DFT results

rhombohedral Y2FeCo (space group R3m, #160) was studied in r2SCAN+rVV10, where its largest local spin moment inside an integration sphere equals 1.88 μ_B.

Within r2SCAN+rVV10, monoclinic K2PuZrTe4 (space group P2/m, #10) is found to have a largest local spin moment inside an integration sphere of 5.12 μ_B.

Within r2SCAN+rVV10, CsCeZnTe3 (space group Cmcm) is found to have a largest local spin moment inside an integration sphere of 1.05 μ_B.

Within DFT (r2SCAN), hexagonal Y2CoAl3 (space group P6_3/mmc, #194) is found to have a largest local spin moment inside an integration sphere of 1.35 μ_B and an energy of the lowest competing magnetic order relative to the lowest altermagnetic order of -36 meV per magnetic atom.

CaRuO4 (space group P-1) was studied in DFT (r2SCAN), where its largest local spin moment inside an integration sphere equals 0.80 μ_B.

tetragonal GaMoO4 (space group I4_1md, #109) was studied in r2SCAN+U, where its largest local spin moment inside an integration sphere equals 0.54 μ_B, its average spin splitting in the highest 1 eV of occupied states equals 0.033 eV, its average spin splitting in the lowest 1 eV of unoccupied states equals 0.10 eV and its energy of the lowest competing magnetic order relative to the lowest altermagnetic order equals 2.0 meV per magnetic atom.

Within DFT (r2SCAN), orthorhombic RbSrCuF6 (space group Imma, #74) is found to have a largest local spin moment inside an integration sphere of 1.18 μ_B, an average spin splitting in the highest 1 eV of occupied states of 0.018 eV, an average spin splitting in the lowest 1 eV of unoccupied states of 0.008 eV and an energy of the lowest competing magnetic order relative to the lowest altermagnetic order of 3.5 meV per magnetic atom.

monoclinic TlAgCrCl6 (space group C2, #5) was studied in r2SCAN+U+rVV10, where its largest local spin moment inside an integration sphere equals 2.71 μ_B.

orthorhombic CaRh (space group Cmcm, #63) was studied in DFT (r2SCAN), where its largest local spin moment inside an integration sphere equals 0.29 μ_B.

Within r2SCAN+U, Sr2NiMoO6 (space group Fm-3m) is found to have a largest local spin moment inside an integration sphere of 1.70 μ_B. In experiments on Sr2NiMoO6 (I4/m), the ordered moment is 1.92 μB (for Ni, 2 K, neutron powder diffraction).

orthorhombic CsCeCoSe3 (space group Cmcm, #63) was studied in r2SCAN+rVV10, where its largest local spin moment inside an integration sphere equals 2.28 μ_B and its energy of the lowest competing magnetic order relative to the lowest altermagnetic order equals -25 meV per magnetic atom.

Within DFT (r2SCAN), URhGe2 (space group Immm) is found to have a largest local spin moment inside an integration sphere of 2.48 μ_B.